[r2SCAN] AgHgF4 [I4/mcm]: formation energy = -1.48 eV/atom
[r2SCAN] SrCa2RhO5 [Immm, No. 71]: bulk modulus = 135 GPa
[r²SCAN with HSE06 band edges] KCuZrS3 [Cmcm, No. 63], substitutional vanadium impurity at the Zr site, defect formation energy minimized over growth conditions: formation energy with Fermi level at valence band top (charge +1) = 0.63 eV, formation energy with Fermi level at valence band top (charge 0) = 0.75 eV, formation energy with Fermi level at valence band top (charge -1) = 1.35 eV, formation energy with Fermi level at valence band top (charge -2) = 2.56 eV
[r²SCAN+rVV10] La3RuBr3 [I4132]: electrons per atom (filled shells, La 5d) = 1.9, band centre from the Fermi level (filled shells, La 5d) = -2.47 eV, electrons per atom (filled shells, La 4f) = 0.2, band centre from the Fermi level (filled shells, La 4f) = -2.19 eV, electrons per atom (filled shells, Ru 4d) = 7.4, band centre from the Fermi level (filled shells, Ru 4d) = -2.02 eV
[r2SCAN] Hf3RuN [Cmcm]: states at the Fermi level = 0.81 per eV per atom
[r²SCAN+U shifted to the HSE06 gap] WO(AsO4) [C2/c, No. 15]: refractive index at long wavelengths = 2.17, electronic permittivity = 4.70, refractive index at 589 nm = 2.21, birefringence at long wavelengths = 0.258, birefringence at 589 nm = 0.333, onset of direct absorption at 1 per μm = 1.42 eV
[r2SCAN] Mn2ZnC [R-3m, No. 166] (remark: the magnetic order is undecided): net magnetic moment = 1.24 μB/atom
[revPBE+D3] C15 LuIr2: volume = 17.0 Å³/atom; vs experiment: volume = 17.25 Å³/atom (diffraction)
[r²SCAN+rVV10] TlPbPS4 [Pnma, No. 62]: distance to the next valence band = 0.00 eV
[HSE06] cubic Sc2O3 [Ia-3], Mg on Sc's site next to Zr on Sc's site: metastable transition level above valence band (0/-1) = 5.45 eV, metastable transition level below conduction band (0/-1) = 0.25 eV, metastable transition level above valence band (-1/-2) = 5.39 eV, metastable transition level below conduction band (-1/-2) = 0.30 eV
[r²SCAN+rVV10] amorphous La42Ta31Ge27 oxide (remark: a learned potential made the glass): density = 6.410 g/cm³, Young's modulus = 84.070 GPa, mean coordination of the cations = 6.070, mean bond length = 2.217 Å, formation energy = -3.031 eV/atom
[r2SCAN] Be3Zn3SiGe5As12 [C2, No. 5]: volume = 21.0 Å³/atom
[r2SCAN] Mg3PtGa3Ge2 [P-62m, No. 189]: density of states within about 0.2 eV of the Fermi level = 0.168 states/eV per atom
[PBEsol] AgCu3Zn4 [P4/mmm, No. 123], uniaxial [001] strain of -1.5%: density of states within about 0.2 eV of the Fermi level = 0.240 states/eV per atom
[HSE06] Ag2InAlTe4 [I-4, No. 82]: calculated band gap = 1.51 eV
[HSE06] ScMgAuHg [F-43m, No. 216]: calculated band gap = 0.00 eV
[DD-RSH-CAM+SOC] CsTlPdSe2 [Imm2, No. 44]: calculated band gap = 1.20 eV
[r²SCAN+U] CuTa2O6 [P21/c]: calculated band gap = 1.96 eV; vs experiment: CuTa2O6 (phase not stated): band gap = 2.4 eV (approximate)
[r²SCAN+rVV10] CuSbF5 [C2/c, No. 15]: hole mass (at 2° from [101]) = 4.8 m_e, hole mass (along b) = 8.3 m_e, hole mass (along [10−1]) = 9.7 m_e
[MN15-L] Cs2AgIrCl6 [Fm-3m]: mean electron effective mass = 0.43 m_e
[r2SCAN] Rb2Li5B7O14 [Ama2, No. 40]: electronic permittivity = 2.44, ionic permittivity = 3.50, refractive index = 1.56, birefringence = 0.023, reflectance below the gap = 0.048, electronic polarisability = 23.7 Å³ per formula unit
[r²SCAN+rVV10] ordered Zr0.5Ti0.5Bi2 [I422, No. 97]: interband ε2 (3 eV) = 26, interband ε2 (5 eV) = 9.6
[r2SCAN] HfCu4Ag [F-43m, No. 216]: wavelength (dip in reflectance) = 490 nm, reflectance (dip in reflectance) = 52 %
[r²SCAN+rVV10] cubic NbN (100)/orthorhombic V6Si5 (110) interface: work of separation = 2.56 J/m², shortest distance across = 1.96 Å, contact potential = -1.70 eV
[r²SCAN+rVV10] MnPa2S6 [Pnnm, No. 58]: field gradient Vzz (Mn) = -1.52 ×10²¹ V/m², field gradient's asymmetry (Mn) = 0.16, quadrupole coupling size (Mn) = 12.1 MHz, highest NQR line (Mn) = 3.61 MHz
[r2SCAN] Pr2ThS5 [Pnma, No. 62]: electrons per atom (filled shells, Pr 5d) = 1.7, electrons per atom (filled shells, Th 6d) = 2.3, electrons per atom (filled shells, Th 5f) = 0.7, band centre from the valence band top (filled shells, Th 5f) = -1.46 eV, electrons per atom (filled shells, S 3p) = 4.6, band centre from the valence band top (filled shells, S 3p) = -1.98 eV
[r2SCAN] CaCdO2 [Pnma, No. 62]: bulk modulus = 127 GPa
[r²SCAN+rVV10] La6As2N [P2_1/c, No. 14]: electrons per atom (filled shells, La 5d) = 2.1, band centre from the Fermi level (filled shells, La 5d) = -1.65 eV, electrons per atom (filled shells, La 4f) = 0.1, band centre from the Fermi level (filled shells, La 4f) = -1.69 eV, electrons per atom (filled shells, As 4s) = 1.5, band centre from the Fermi level (filled shells, As 4s) = -10.62 eV
[r²SCAN + spin-orbit coupling] C6H6FeN3O2S [P-1, No. 2]: valence spin splitting = 0.00 meV, valence spin splitting coefficient α = 0.00 eV Å, conduction spin splitting = 0.00 meV, conduction spin splitting coefficient α = 0.00 eV Å
[HSE06] pyrochlore Ca2Ta2O7: calculated least direct gap = 3.78 eV, calculated band gap with spin-orbit coupling = 3.74 eV
[r²SCAN+rVV10] In2ZrF6 [P-3m1], -3.6% biaxial strain in the (0001) plane (remark: without LO-TO splitting): highest zone-center phonon frequency = 576 cm-1
[r2SCAN] BaPt3Ga2 [P6/mmm, No. 191]: shear modulus = 56.8 GPa, Young's modulus = 149 GPa, Poisson ratio = 0.31, density = 12.5 g/cm³, hydrostatic bulk modulus = 129 GPa, universal anisotropy index = 0.06